First-principles data

PBE gives 4H-SiC [P6_3mc, no. 186] (at 10 GPa) a total (electronic + ionic) dielectric constant of 10.3. Experiment gives SiC (4H, P63mc) at ambient pressure a static permittivity of 9.7 (300 K). PBEsol predicts that cubic SrF2 (-1.5% biaxial strain in the (110) plane) has a lowest zone-centre optic mode frequency (negative when imaginary) of 216.8 cm⁻¹, a directionally averaged lattice thermal conductivity κ_L at 300 K of 10.23 W m-1 K-1 and a Tr(κ_L)/3 at 300 K with zero isotopic mass variance of 10.25 W m-1 K-1. In the lab, unstrained SrF2 (Fm-3m) shows a thermal conductivity of 9.9 W/(m K) (295 K). PET-OMat-S (machine-learned potential) predicts that In2Al2P3As [P3m1, no. 156] has a volume of 24.2 Å³/atom. r2SCAN predicts that Ba3Ti2O6(O2) [P1, no. 1] has a formation energy per atom of -3.06 eV/atom. r2SCAN predicts that ThCo4B (thorium cobalt boride) [P6/mmm, no. 191] (remark: the magnetic order is undecided) has a highest magnetic moment on any atom of 1.80 Bohr magnetons, a magnetic polarization J of 0.52 T, a Fermi-level spin polarization magnitude of 55 % and a ferromagnetic stabilization energy relative to the lowest competing magnetic order of 4 meV per magnetic atom. r2SCAN predicts that LiMg2AlF8 (lithium magnesium aluminum fluoride) [Cmm2, no. 35] has a ρ of 3.17 g/cm3, an energy relative to the most stable decomposition products of 14 meV atom⁻¹ and a cohesive energy of 5.04 eV/atom. r2SCAN+rVV10 predicts that CsTlF3 [R-3] has a ρ of 6.17 g/cm3 and a cohesive energy of 3.64 eV/atom. r2SCAN fit to orders predicts that RbCr5Te4Se4 [C2/m, no. 12] has a spin-wave bandwidth (total-energy mapping method) of 92 meV, a θ_CW (fit to energies of magnetic configurations) of 334 K and a magnon stiffness by total-energy mapping analysis of 102 meV Å². r2SCAN gives BiHf4Te3 (bismuth hafnium telluride) [P-6m2, no. 187] a compression modulus of 102 GPa. PET-OMat-S (machine-learned potential) gives Li4SeS [P4/mmm, no. 123] a volume of 16.7 Å³/atom. r2SCAN+rVV10 gives CsBaSb [P-62m] a ρ of 4.68 g/cm3 and a cohesive energy of 2.86 eV/atom. PBE predicts that Li5AlSe4 [P21/m] has a ρ of 3.19 g/cm3, an energy relative to the most stable decomposition products of 9 meV atom⁻¹ and a cohesive energy of 3.39 eV/atom. r2SCAN+rVV10 gives CsBi2BS5 [C2/m, no. 12] (no spin) a ρ of 4.90 g/cm3 and a cohesive energy of 3.72 eV/atom. r2SCAN predicts that ZnB2S4 [I-4, no. 82] has a net magnetic moment μ of 0.00 μB/atom. r2SCAN predicts that Ni2CoGaSe4 (nickel cobalt gallium selenide) [P1, no. 1] has a net magnetic moment μ of 0.00 μB/atom. r2SCAN predicts that intermetallic NbAg [P4/nmm, no. 129] has a ρ of 9.30 g/cm3, an energy relative to the most stable decomposition products of 258 meV atom⁻¹, a cohesive energy of 4.39 eV/atom and a total density of states (TDOS) at E_F of 0.76 per eV per atom.